HSE06 with spin–orbit coupling predicts that p-type conduction in Ba1 Mg1 O7 Si2 Sr1 (space group No. 4) (remark: The holes are so heavy that they may hop rather than move in bands, which the calculation assumes) has a Seebeck coefficient (1e+18 cm⁻³ doping, 900 K) of 851 uV/K, a Seebeck coefficient (1e+19 cm⁻³ doping, 900 K) of 652 uV/K, a Seebeck coefficient (1e+20 cm⁻³ doping, 900 K) of 454 uV/K and a Seebeck coefficient (1e+21 cm⁻³ doping, 900 K) of 255 uV/K.

DFT (PBEsol) gives In2 Si1 (space group No. 225) a Voigt-Reuss-Hill Poisson ratio ν_VRH of 0.459, a speed of sound (longitudinal, polycrystalline) of 3.129 km/s, an aggregate shear-wave velocity VS of 0.867 km/s and a Debye temperature (elastic) of 101.2 K.

r2SCAN meta-GGA predicts that Ba6 F1 Ge2 (space group No. 14) has a Ba–F nearest-neighbor distance of 2.74 Å and a Ba–Ge nearest-neighbor distance of 3.35 Å.

r2SCAN meta-GGA gives Cs2Rb2Li2BiSb (space group Pm) (remark: doubtful) a reciprocal of the direction-averaged inverse hole effective mass of 1.929 m_0.

r2SCAN meta-GGA predicts that Au3 Cu2 Zn1 (space group No. 65) has a calculated band gap of 0.00 eV.

r2SCAN, for the best-conducting or the mean polarisation predicts that Mo9 Se11 (space group No. 176) (remark: above a zero of ε1 at 0.87 eV that is too damped to count) has a lowest plasmon excitation energy (polarization-averaged or polarized along the best-conducting direction) of 21.64 eV.

DFT (PBEsol) predicts that the (100) facet of La1 Se1 Sn1 (space group No. 139) (4.2 Å film) has a calculated band gap of 0.00 eV.

PBEsol+DMFT predicts that C11b NbSi2 (space group No. 139) has a calculated band gap of 0.00 eV. Experiment gives NbSi2 (P6222) a band gap of 0 eV (a metal, no gap).

r2SCAN meta-GGA gives As1 Ge2 Ni6 (space group No. 189) a modulus of the arsenic nuclear quadrupole coupling e²Qq/h of 23.2 MHz and a highest ν_NQR(As) of 11.6 MHz.

r2SCAN meta-GGA gives Cd1 Hg1 Se2 (space group No. 115) (at 8 GPa) a wavenumber of the lowest-lying optical phonon at the Brillouin zone centre (negative if imaginary) of -28.11 cm-1.

r2SCAN+rVV10 gives Tl9CmTe6 (space group I4/m) a number of 5s electrons per tellurium atom in filled states of 1.7, an occupied Te 5s band center relative to the valence band maximum of -10.66 eV, a number of 5p electrons per tellurium atom in filled states of 4.3 and an occupied Te 5p band center relative to the valence band maximum of -1.96 eV.

r2SCAN+rVV10 predicts that C14H12CuN6NiO2 (space group No. 15) has a modulus of rigidity (G) of 11.6 GPa, a Young's modulus E of 30.5 GPa, a transverse contraction ratio of 0.32, a crystallographic density Dx of 1.89 g cm⁻³, a B of 15.6 GPa and an A^U of 13.